Simulation summary

formula & space group & theory & remark & formation enthalpy [eV per atom] & experiment \\
\hline
BaCuPb & P63/mmc & DFT (r2SCAN) & - & -0.35 & - \\
hexagonal W₂AlN & P6₃/mmc, hexagonal & DFT-PBE & doubtful: it includes the strain energy of another functional's geometry & -0.08 & - \\
PbAg2S2 & P-3m1 & vdW-DF-C09 & - & -0.37 & - \\
orthorhombic YGe & Pnma, orthorhombic & DFT (r2SCAN) & - & -0.98 & - \\
rhombohedral ZnCoSe₂ & R3m, rhombohedral & DFT (r2SCAN) & - & -0.57 & - \\
triclinic Sr₂CdZn₃O₆ & P1, triclinic & DFT (r2SCAN) & - & -1.98 & - \\
trigonal WTaCSi & P3m1, trigonal & WC & - & -0.19 & - \\
monoclinic RbNbWO₆ & P2, monoclinic & DFT (r2SCAN) & - & -2.59 & - \\
monoclinic Li₃Ba₂NbN₄ & C2/c, monoclinic & DFT (r2SCAN) & - & -0.99 & - \\
monoclinic KMn₂F₇ & C2/c, monoclinic & r2SCAN+U & - & -2.88 & - \\
SnS2 & P-3c1 & r2SCAN+rVV10 & - & -0.51 & SnS2 (hexagonal, P-3m1): formation enthalpy -153.6 kJ/mol (298.15 K) \\
hawleyite (cadmium sulfide) & - & DFT-PBEsol & - & -0.65 & formation enthalpy -147.6 kJ/mol (powder, 298 K, oxide melt drop solution calorimetry) \\